| Crystal | Space group | observed | Theory | Isochoric heat capacity (50 K) [J/(mol K)] | Isochoric heat capacity (100 K) [J/(mol K)] | Isochoric heat capacity (200 K) [J/(mol K)] | Isochoric heat capacity (298 K) [J/(mol K)] | Isochoric heat capacity (600 K) [J/(mol K)] | Isochoric heat capacity (1000 K) [J/(mol K)] |
|---|---|---|---|---|---|---|---|---|---|
| BaAlGeF | P4/nmm | - | r2SCAN meta-GGA | 27.2 | 59.6 | 85.6 | 92.8 | 98.0 | 99.2 |
| LiGaCl3 | Pnma | - | r2SCAN meta-GGA | 40.5 | 78.5 | 107.5 | 116.0 | 122.5 | 124.0 |
| HfZr2Pd4Sb4 | I-42m | - | r2SCAN meta-GGA | 90 | 191 | 249 | 263 | 272 | 273 |
| monoclinic aluminum niobate (AlNbO4) | - | heat capacity 98.88 J/(mol K) (polycrystal, 273 K, DSC) | r2SCAN meta-GGA | 8.4 | 33.6 | 78.6 | 105.0 | 134.4 | 144.0 |
| corundum-type gallium oxide (Ga2O3) | - | Ga2O3 (rhombic): heat capacity 92.1 J/(mol K) (298 K) | r2SCAN meta-GGA | 8.0 | 30.5 | 70.0 | 92.0 | 114.5 | 121.0 |
| K3EuV2O8 | P21/m | - | r2SCAN meta-GGA | 77 | 160 | 238 | 276 | 323 | 339 |
| Cu2ZnSnSe2S2 | Fmm2 | - | r2SCAN meta-GGA | 65.6 | 125.6 | 172.8 | 186.4 | 196.0 | 198.4 |
| silver indium tungstate (AgInW2O8) | C2/c | - | r2SCAN meta-GGA | 47 | 107 | 184 | 226 | 275 | 289 |
| AgZnCr4S8 | F-43m | - | r2SCAN meta-GGA | 59 | 161 | 274 | 311 | 339 | 346 |
| NaNi(SO4)F·2H2O | P21/m | - | r²SCAN+U | 36 | 91 | 162 | 206 | 270 | 301 |
| MgS2 | Pa-3 | - | r2SCAN meta-GGA | 9.3 | 32.4 | 56.7 | 65.4 | 72.3 | 73.8 |
| Ca2CoSbO6 | P21/c | - | r²SCAN+U | 21 | 76 | 157 | 196 | 233 | 243 |
| AcPaS4 | P4/mmm | - | r²SCAN+rVV10 | 42.0 | 89.4 | 127.8 | 139.2 | 147.0 | 148.8 |
| RbZn4As2P | P4/mmm | - | r2SCAN meta-GGA | 85.6 | 145.6 | 182.4 | 191.2 | 197.6 | 198.4 |
| Ca2SnBr6 | P-31m | - | r²SCAN+rVV10 | 114.3 | 178.2 | 210.6 | 217.8 | 223.2 | 224.1 |
| La2TiO5 | Pnma | - | r2SCAN meta-GGA | 28.8 | 72.8 | 132.0 | 160.0 | 187.2 | 195.2 |
| CaMg30VO32 | P4/mmm | - | r²SCAN+U | 32 | 269 | 870 | 1184 | 1472 | 1549 |
| K4Ru(NO2)6 | R-3 | - | r2SCAN meta-GGA | 120 | 237 | 340 | 396 | 490 | 536 |
| calcium hydroxychloride (Ca(OH)Cl) | P63mc | - | r2SCAN meta-GGA | 15.6 | 38.8 | 63.2 | 74.8 | 86.4 | 90.4 |
| MgHg2CdS4 | I-42m | - | r²SCAN+rVV10 | 70.4 | 117.6 | 167.2 | 183.2 | 195.2 | 197.6 |
| MgIn2SnAs4 | I-42m | - | r²SCAN+rVV10 | 68.0 | 128.0 | 175.2 | 188.0 | 196.8 | 198.4 |
| Li2CoW2O8 | P-1 | - | r²SCAN+U | 30 | 88 | 186 | 238 | 296 | 313 |
| YNMO (Y2NiMnO6) | P21/c | - | r²SCAN+U | 20 | 69 | 149 | 192 | 232 | 243 |
| Na6ZnS4 | P63mc | - | r2SCAN meta-GGA | 70 | 168 | 239 | 257 | 270 | 273 |